Task: estimate the r2SCAN+U result for magnesium manganese(III) oxide (MgMn2O4) (space group I4_1/amd).
Answer: largest sphere-integrated spin magnetic moment 3.33 μ_B, average spin splitting in the highest 1 eV of occupied states 0.078 eV and mean spin splitting ⟨ΔE_s⟩ of the empty bands (lowest 1 eV) 0.008 eV

Q: What does r2SCAN+U give for Li2Cr(CO3)(PO4) (space group P2_1)?
A: The largest sphere-integrated spin magnetic moment is 2.44 μ_B and the E(best non-AM order) − E(best AM order) is -0.7 meV per magnetic atom.

Q: What does DFT-r2SCAN give for SrFe2Al9 (space group P6/mmm)?
A: The largest sphere-integrated spin magnetic moment is 1.11 μ_B.

Q: What does r2SCAN+rVV10 give for C5H6NO7V3 (space group P21)?
A: The largest sphere-integrated spin magnetic moment is 0.62 μ_B and the E(best non-AM order) − E(best AM order) is -0.7 meV per magnetic atom.

Task: estimate the r2SCAN+rVV10 result for K2ThPuTe4 (space group P2/m).
Answer: largest sphere-integrated spin magnetic moment 5.33 μ_B

Task: estimate the r2SCAN+U result for Suzuki-type Li6CoCl8.
Answer: largest sphere-integrated spin magnetic moment 2.68 μ_B

Q: What does DFT-r2SCAN give for Ti5Ga3O (space group P6_3/mcm)?
A: The largest sphere-integrated spin magnetic moment is 0.38 μ_B.

Task: estimate the r2SCAN+rVV10 result for Na2RuBr6 (space group P2_1/c).
Answer: largest sphere-integrated spin magnetic moment 1.38 μ_B and E(best non-AM order) − E(best AM order) -2.0 meV per magnetic atom

Q: What does r2SCAN+U give for CsFeBP3O11 (space group Pnma)?
A: The largest sphere-integrated spin magnetic moment is 4.09 μ_B, the average spin splitting in the highest 1 eV of occupied states is 0.010 eV, the mean spin splitting ⟨ΔE_s⟩ of the empty bands (lowest 1 eV) is 0.00 eV and the E(best non-AM order) − E(best AM order) is 2.6 meV per magnetic atom.

Task: estimate the DFT-r2SCAN result for ZrTi12Sn3 (space group Pmmm).
Answer: largest sphere-integrated spin magnetic moment 0.83 μ_B

Q: What does DFT-r2SCAN give for K2RhF6 (space group P-3m1)?
A: The largest sphere-integrated spin magnetic moment is 0.59 μ_B.

Task: estimate the r2SCAN+U result for Tl2Ba2Ca3Cu4O12 (space group I4/mmm).
Answer: largest sphere-integrated spin magnetic moment 0.55 μ_B

Q: What does r2SCAN+rVV10 give for AuCrTe4 (space group P2/m)?
A: The largest sphere-integrated spin magnetic moment is 3.13 μ_B.

Q: What does r2SCAN+rVV10 give for AgSeO4 (space group P2_1/c)?
A: The largest sphere-integrated spin magnetic moment is 0.36 μ_B.

Q: What does r2SCAN+U give for manganese metatitanate-II?
A: The largest sphere-integrated spin magnetic moment is 4.16 μ_B, the average spin splitting in the highest 1 eV of occupied states is 0.015 eV, the mean spin splitting ⟨ΔE_s⟩ of the empty bands (lowest 1 eV) is 0.014 eV and the E(best non-AM order) − E(best AM order) is 1.1 meV per magnetic atom.
In experiments on it, the ordered moment is 3.9 μB (for Mn, 2 K, neutron diffraction).

Task: estimate the DFT-r2SCAN result for Ba2CuSi2O7 (space group P-42_1m).
Answer: largest sphere-integrated spin magnetic moment 0.68 μ_B, average spin splitting in the highest 1 eV of occupied states 0.002 eV, mean spin splitting ⟨ΔE_s⟩ of the empty bands (lowest 1 eV) 0.00 eV and E(best non-AM order) − E(best AM order) 0.1 meV per magnetic atom

Q: What does r2SCAN+rVV10 give for C6H10EuN3O11P2 (space group C2/c)?
A: The largest sphere-integrated spin magnetic moment is 5.93 μ_B.

Task: estimate the DFT-r2SCAN result for AuVSe2 (space group P63/mmc).
Answer: largest sphere-integrated spin magnetic moment 1.52 μ_B

Q: What does r2SCAN+U give for BaMn2(P2O7)2 (space group P-1)?
A: The largest sphere-integrated spin magnetic moment is 3.38 μ_B.

Q: What does DFT-r2SCAN give for Sc2MoCr (space group P4mm)?
A: The largest sphere-integrated spin magnetic moment is 1.49 μ_B.

Task: estimate the DFT-r2SCAN result for europium dicarbide (EuC2) (space group I4/mmm).
Answer: largest sphere-integrated spin magnetic moment 6.57 μ_B

Task: estimate the r2SCAN+U result for monoclinic UMo5O16.
Answer: largest sphere-integrated spin magnetic moment 0.95 μ_B

Task: estimate the r2SCAN+U result for Sr4MnRuO8 (space group P4/mmm).
Answer: largest sphere-integrated spin magnetic moment 2.83 μ_B

Q: What does DFT-r2SCAN give for MnFeAs4 (space group P2/m)?
A: The largest sphere-integrated spin magnetic moment is 3.01 μ_B.

Task: estimate the DFT-r2SCAN result for V3Cr3B8 (space group Pmm2).
Answer: largest sphere-integrated spin magnetic moment 1.22 μ_B

Task: estimate the r2SCAN+U result for Rb3AgNi2Cl9 (space group P-3m1).
Answer: largest sphere-integrated spin magnetic moment 1.60 μ_B

Task: estimate the DFT-r2SCAN result for Nb6FeRu5 (space group C2/m).
Answer: largest sphere-integrated spin magnetic moment 2.28 μ_B

Q: What does DFT-r2SCAN give for Sc4Hf3Zr2 (space group P3m1)?
A: The largest sphere-integrated spin magnetic moment is 0.33 μ_B.

Q: What does r2SCAN+rVV10 give for K2Ce2PuSe6 (space group C2/m)?
A: The largest sphere-integrated spin magnetic moment is 4.60 μ_B.

Task: estimate the DFT-r2SCAN result for Cu3ScO6 (space group Cmmm).
Answer: largest sphere-integrated spin magnetic moment 0.92 μ_B and E(best non-AM order) − E(best AM order) -28 meV per magnetic atom

Task: estimate the r2SCAN+U+rVV10 result for RbMnAsCl6 (space group P312).
Answer: largest sphere-integrated spin magnetic moment 4.49 μ_B

Q: What does r2SCAN+U give for Cu2FeF9 (space group P-3m1)?
A: The largest sphere-integrated spin magnetic moment is 3.95 μ_B.